Simulation summary

We ran r2SCAN+U+rVV10 on WTlH2Cl8 in P-1 and found that its Curie Weiss temperature is 3.0 K.
When HgCd2SeTe2 in Imm2 is calculated with GGA-PBEsol, the lowest optical phonon at the zone centre (negative if imaginary) is 22.59 cm⁻¹.
We ran r2SCAN meta-GGA on ordered ZnGa1.5Al0.5O4 in R-3m ((0001) biaxial strain, ε = -3%) (remark: without LO-TO splitting) and found that its highest zone-center phonon is 767 cm⁻¹.
We ran r2SCAN with HSE06 band edges on interstitial Zn in ZnSO4 in Pnma (in the growth that favours it most) (remark: further charges may be stable; By its imaginary polar vibration the perfect crystal would distort at 0 K, and these numbers are for the undistorted form) and found that its formation energy with Fermi level in mid gap is 1.37 eV.
We ran r2SCAN+U+rVV10 on NaTiBr4 in P2/m and found that its energy above hull is 15 meV/atom and its density is 3.82 g/cm³.
When a (100) slab of Au6Cu5 in Immm is calculated with RPBE, the work function is 4.7 eV.
When CoPO4 (cobalt(III) phosphate) in Pna2_1 is calculated with HSE06 hybrid DFT, the sizes of the largest moments within atomic spheres (Co) is 2.98 μB and the sizes of the largest moments within atomic spheres (O) is 0.13 μB. In experiments on CoPO4 (Pnma), the ordered moment is 3.1 μB (for Co, neutron powder diffraction).
When FeBa2N2 in C2/m is calculated with r2SCAN meta-GGA, the theoretical least direct gap is 0.39 eV.